{"compound": "Sc3Se2 (scandium selenide)", "space_group": "R-3m, #166", "method": "r²SCAN", "density [g/cm3]": 4.45}
{"compound": "BaYCrO4", "space_group": "Pnma", "method": "r2SCAN+U", "electron density-of-states effective mass [m₀]": 4.4, "effective conduction band density of states (300 K) [cm⁻³]": 2.3e+20, "separation between the lowest conduction band and the next one of the same spin [eV]": 0.02, "hole effective mass m_p* [m₀]": 11, "valence-band density-of-states effective mass [m₀]": 5.9, "N_V (300 K) [cm⁻³]": 3.6e+20}
{"compound": "Er5Si3 on an InGaAs2(001) substrate", "method": "r2SCAN with HSE06 band edges", "remark": "this method failed its lab check; 4f levels left out", "n-type SBH [eV]": -0.17, "p-type SBH [eV]": 0.69}
{"compound": "double perovskite Ba2HoRuO6", "method": "r2SCAN shifted to the HSE06 gap", "linear absorption coefficient (direct transitions, 589 nm) [per μm]": 0.00, "ideal solar cell efficiency for a 0.5 μm thick absorber with direct absorption only [%]": 5.8}
{"compound": "K2Ge2S5·H2O", "space_group": "P1, #1", "system": "temperature: 300", "method": "Boltzmann equation in r2SCAN", "mean ratio of phonon line width to phonon frequency at 300 K (DFT-BTE, r2SCAN) [%]": 12.41}
{"compound": "tin(II) oxide carbodiimide", "space_group": "Pccn, #56", "method": "r²SCAN", "vibrational free energy F_vib at T = 50 K [meV per atom]": 79, "vibrational free energy F_vib at T = 100 K [meV per atom]": 76, "vibrational free energy F_vib at T = 200 K [meV per atom]": 61, "vibrational free energy F_vib at T = 298 K [meV per atom]": 39, "vibrational free energy F_vib at T = 600 K [meV per atom]": -64, "vibrational free energy F_vib at T = 1000 K [meV per atom]": -254}
{"compound": "Sr-Ca-Pt-Sn compound SrCaPt2Sn4", "space_group": "Amm2, #38", "method": "r²SCAN", "avg. Bader vol. (Sr) [Å3]": 18.9, "avg. Bader vol. (Ca) [Å3]": 15.0, "avg. Bader vol. (Pt) [Å3]": 26.9, "avg. Bader vol. (Sn) [Å3]": 26.3}
{"compound": "Y5ZrSb6 (yttrium zirconium antimonide)", "space_group": "C2/m, #12", "method": "r2SCAN+rVV10", "450 nm reflectance [%]": 40, "550 nm reflectance [%]": 41, "633 nm reflectance [%]": 42, "650 nm reflectance [%]": 42}
{"compound": "Mg-Cr-Al compound Mg16CrAl12", "space_group": "R3m, #160", "method": "r²SCAN", "closest Al–Al contact distance [Å]": 2.65, "nearest-neighbour Mg–Cr distance [Å]": 2.86, "nearest-neighbour Mg–Al distance [Å]": 2.87, "closest Mg–Mg contact distance [Å]": 3.00}
{"compound": "Ta-W-Al compound Ta6W5Al", "space_group": "Immm, #71", "method": "r²SCAN", "formation energy per atom [eV/atom]": -0.12}
{"compound": "Cs2NaNbF6 (cesium sodium niobium fluoride)", "space_group": "Fm-3m, #225", "method": "r²SCAN", "EFG tensor eigenvalue V_zz for F [×10²¹ V/m²]": 6.14, "electric field gradient asymmetry η at the fluorine nucleus": 0.00}
{"compound": "TiPd5Al", "space_group": "P4/mmm", "method": "r²SCAN", "resistivity × MFP, worst axis [×10⁻¹⁶ Ω m²]": 32.0}
{"compound": "RhSnSb (rhodium tin antimonide)", "space_group": "P21/c, #14", "method": "r²SCAN", "density of states at the Fermi level [per eV per atom]": 0.48}
{"compound": "ZnC4N2H4I2", "space_group": "P21/m", "method": "r2SCAN+rVV10", "remark": "without LO-TO splitting", "highest Γ-point phonon frequency [1/cm]": 3185}
{"compound": "La-Mn-Ni compound LaMn2Ni3", "space_group": "P6/mmm, #191", "method": "r²SCAN", "width of the photon-energy range with hyperbolic dispersion [eV]": 0.00, "mean imaginary part of the interband dielectric function from 800 to 2500 nm": 34}
{"compound": "Rb2AgRhCl6", "space_group": "Fm-3m", "system": "(110) surface, 7.0 Å film", "method": "HSE12s", "theoretical direct band gap [eV]": 2.794}
{"compound": "RbPaGeO5", "space_group": "C2/c, #15", "method": "r²SCAN", "nearest-neighbour Ge–O distance [Å]": 1.77, "nearest-neighbour Pa–O distance [Å]": 2.11, "nearest-neighbour Rb–O distance [Å]": 2.71}
{"compound": "a-InMgAlOx (In:Mg:Al = 57:30:13)", "method": "r2SCAN+rVV10", "remark": "a learned potential made the glass", "harmonic lattice specific heat C_V at 500 K [J/g·K]": 0.536, "harmonic lattice specific heat C_V at 600 K [J/g·K]": 0.554}
{"compound": "Cs2VOF4·H2O", "space_group": "C2/c, #15", "method": "r2SCAN+U shifted to the HSE06 gap", "lowest photon energy with direct absorption coefficient α_dir ≥ 1 μm⁻¹ [eV]": 6.84, "theoretical onset energy in excess of the band gap E_g [eV]": 2.65, "lowest photon energy with direct absorption coefficient α_dir ≥ 10 μm⁻¹ [eV]": 6.89, "linear absorption coefficient (direct transitions, 589 nm) [per μm]": 0.00, "ideal solar cell efficiency for a 0.5 μm thick absorber with direct absorption only [%]": 0.0}
{"compound": "monoclinic hafnium oxide", "system": "niobium-for-hafnium substitution (NbHf)", "method": "PBE0", "ε(0/+) − E_v [eV]": 4.13, "ε(-/0) − E_v [eV]": 4.90}
{"compound": "KPr(CO3)2", "space_group": "C2/c, #15", "method": "r²SCAN", "formation energy per atom [eV/atom]": -2.28}
{"compound": "zinc rhodium oxide spinel", "system": "temperature: 300, mass of: Zn, mass: 112.4", "method": "Boltzmann equation in r2SCAN, with Zn's mass set to 112.4", "average lattice thermal conductivity at 300 K (BTE, r2SCAN) with the atomic mass of one element changed [W/m·K]": 34.97, "phonon thermal conductivity κ_ph in the highest-κ direction at 300 K, from the Boltzmann equation with r2SCAN and a modified mass for one element [W/m·K]": 34.97, "lattice thermal conductivity along the least conductive direction at 300 K (BTE, r2SCAN, one element's atomic mass modified) [W/m·K]": 34.97, "ratio of maximum to minimum directional lattice thermal conductivity at 300 K from the Boltzmann transport equation with r2SCAN and an altered atomic mass for one element": 1.00, "isotopically pure average lattice thermal conductivity at 300 K (r2SCAN, BTE, one element's mass changed) [W/m·K]": 35.98, "r²SCAN BTE mode-averaged phonon linewidth normalized by frequency at 300 K with mass substitution on one element [%]": 0.47}
{"compound": "InGaO3(0001) on a hexagonal MoS2(0001) substrate", "method": "r2SCAN+rVV10 with HSE06 band edges", "ΔE_v (InGaO3 relative to MoS2) [eV]": -3.79, "ΔE_c (InGaO3 relative to MoS2) [eV]": -1.94}
{"compound": "Pb2BO3Br", "space_group": "P321, #150", "method": "DD-r2SCANH", "theoretical bandgap energy [eV]": 5.04, "measured": "band gap 3.33 eV (UV absorption edge)"}